{"compound": "WSSe", "space_group": "#160", "system": "+1% biaxial strain in the (0001) plane", "method": "r2SCAN+D3(BJ)", "wavenumber of the lowest-lying optical phonon at the Brillouin zone centre (negative if imaginary) [cm-1]": 204.0}
{"compound": "La2YPt2AgIn3", "space_group": "Amm2", "method": "r2SCAN", "bare intraband plasma frequency ħω_p [eV]": 3.46, "lowest bare plasma energy over all polarisations [eV]": 2.37, "position of the lowest plasmon resonance [eV]": 12.02, "−ε′/ε″ (633 nm)": 0.27, "solar absorptivity of the opaque material [%]": 42, "luminous transmittance of a 10 nm thick film [%]": 27}
{"compound": "NiV2Si2", "space_group": "#127", "method": "r2SCAN", "density ρ [g cm⁻³]": 5.788, "average distance from each atom to its closest neighbor [Å]": 2.345, "lattice parameter along the a axis [Å]": 5.967, "c [Å]": 3.493, "Ni-site bond length averaged over the 4 nearest neighbours [Å]": 2.317}
{"compound": "Ca4Al4P4CN3", "space_group": "I4mm", "method": "LDA", "near-Fermi-level density of states (DOS, window half-width ≈ 0.4 eV) [states/eV per atom]": 0.316}
{"compound": "NiGa on Si(110)", "method": "r2SCAN", "interfacial energy [J/m²]": 0.58}
{"compound": "MnRhIr4", "space_group": "C2/m", "method": "r2SCAN", "remark": "metallic, and in good metals electrons carry most of the heat", "ratio of bulk to shear moduli (K/G)": 1.67, "longitudinal sound velocity vL [km s⁻¹]": 5.42, "transverse wave speed cT [km s⁻¹]": 3.12, "average speed of sound [km s⁻¹]": 3.47, "Debye temperature TD [K]": 429, "minimum lattice thermal conductivity κ_min [W m-1 K-1]": 1.1}
{"compound": "quadruple perovskite YV4Cu3O12", "method": "r2SCAN", "lattice parameter along the a axis [Å]": 7.289, "lab value": "a = 7.288 Å (polycrystal)"}
{"compound": "SrCaAgAs", "space_group": "#216", "system": "on the lattice of SrCaAgSb", "method": "HSE06", "average distance from each atom to its closest neighbor [Å]": 3.368, "As-site bond length averaged over the 8 nearest neighbours [Å]": 3.368}
{"compound": "CdBeTe2", "space_group": "#122", "system": "I_Te defect, in the growth that favours it most", "method": "r2SCAN+rVV10 with HSE06 band edges", "E_f(q = +1, EF = E_VBM) [eV]": -0.36, "E_f(q = -1, EF = E_VBM) [eV]": 3.89}
{"compound": "Lu2WO6", "space_group": "P212121", "system": "F on O's site, site 4a at 0.09 0.84 0.03, in the growth that favours it most", "method": "r2SCAN with HSE06 band edges", "remark": "further charges may be stable", "E_f(q = +1, EF = E_VBM) [eV]": -3.08, "E_f(q = 0, EF = E_VBM) [eV]": 0.96, "E_f(q = -1, EF = E_VBM) [eV]": 6.73}
{"compound": "Bi2Hg3S2Cl8", "space_group": "#12", "system": "hole transport", "method": "r2SCAN+SOC", "thermopower S with 1e+18 carriers/cm³ at 300 K [uV/K]": 667, "thermopower S with 1e+19 carriers/cm³ at 300 K [uV/K]": 469, "thermopower S with 1e+20 carriers/cm³ at 300 K [uV/K]": 271, "thermopower S with 1e+21 carriers/cm³ at 300 K [uV/K]": 82}
{"compound": "Ca2Au5Si", "space_group": "I4mm", "method": "r2SCAN", "plasma frequency ωp [eV]": 3.88, "vF,rms [×10⁵ m/s]": 7.08, "ρ0 × λ [×10⁻¹⁶ Ω m²]": 24.0, "minimum plasma frequency [eV]": 2.78, "highest plasma frequency ωp in any direction [eV]": 4.32, "resistivity–mean free path product along the best axis [×10⁻¹⁶ Ω m²]": 19.5}
{"compound": "Ba4GeSb4", "space_group": "#137", "method": "r2SCAN+rVV10", "average QTAIM charge of Ba [e]": 1.31, "average QTAIM charge of Ge [e]": -0.19, "average QTAIM charge of Sb [e]": -1.27}
{"compound": "amorphous As23Ge21Sb26Te30", "method": "r2SCAN with HSE06's shift", "remark": "a learned potential made the glass; this method failed a lab check: Tauc gap, between like materials", "calculated optical band gap Eg from the Tauc plot [eV]": 0.433}
{"compound": "PtTeSe", "space_group": "P-3m1", "system": "random alloy", "method": "r2SCAN+rVV10", "mixing enthalpy [meV atom⁻¹]": 23.5, "regular-solution interaction parameter [eV per shared site]": 0.141, "density ρ [g cm⁻³]": 9.60, "relative volume deviation from Vegard's law [%]": 0.5}
{"compound": "ordered Cd0.25Zn0.75Se", "space_group": "#215", "system": "H_i defect", "method": "r2SCAN, against HSE06's band edges", "donor CTL below the CB minimum [eV]": 0.47, "ionization energy of the deepest defect level, measured from the nearer band edge [eV]": 0.47, "acceptor transition level relative to the valence band maximum [eV]": 1.63, "H⁺ interstitial formation energy at the valence band edge [eV]": 0.70}